First-principles data

r²SCAN+rVV10 gives WTe₂ (R3m) a volume per atom of 26.0 Å3/atom.

HSE06 gives Zr₄CO₃ (Pm-3m) a volume per atom of 12.0 Å3/atom.

r2SCAN gives W₂B (I4/mcm) (+3% uniaxial strain parallel to [100]) a volume per atom of 12.4 Å3/atom. In experiments on unstrained W2B (I4/mcm), the volume is 12.26 Å³/atom (diffraction).

r²SCAN+rVV10 gives Pd₃Ta₂S₈ (Pbam) a volume per atom of 19.9 Å3/atom.